Task: estimate the r2SCAN result for AuPPd$_{5}$ (P4/mmm, tetragonal).
Answer: calculated electronic band gap E$_{g}$ with SOC included 0.00 eV

Task: estimate the r²SCAN+rVV10 result for Am$_{2}$Bi (I4/mmm, tetragonal).
Answer: calculated electronic band gap E$_{g}$ with SOC included 0.00 eV

Task: estimate the r²SCAN+rVV10 result for Nb$_{8}$PtS$_{20}$ (C2/m, monoclinic).
Answer: calculated electronic band gap E$_{g}$ with SOC included 0.00 eV

Task: estimate the HSE06 result for Ag$_{5}$SbTe$_{4}$ (C2/m, monoclinic).
Answer: calculated electronic band gap E$_{g}$ with SOC included 0.00 eV

Task: estimate the HSE06 result for Mg14CdZnO16 (P4/mmm).
Answer: calculated electronic band gap E$_{g}$ with SOC included 4.55 eV

Task: estimate the r2SCAN result for Au$_{2}$La$_{5}$Pd$_{2}$ (Cmce, orthorhombic).
Answer: calculated electronic band gap E$_{g}$ with SOC included 0.00 eV

Task: estimate the HSE06 result for a random alloy of CuAl0.25Ga0.75Te2 (I-42d).
Answer: calculated electronic band gap E$_{g}$ with SOC included 1.35 eV and calculated bowing parameter b of the energy gap 0.46 eV
Experiment gives CuAl0.25Ga0.75Te2 (alloy, I-42d) a band gap of 1.34 eV (nanostructure).

Task: estimate the r2SCAN result for RhAuIn4 (P4/mmm).
Answer: calculated electronic band gap E$_{g}$ with SOC included 0.00 eV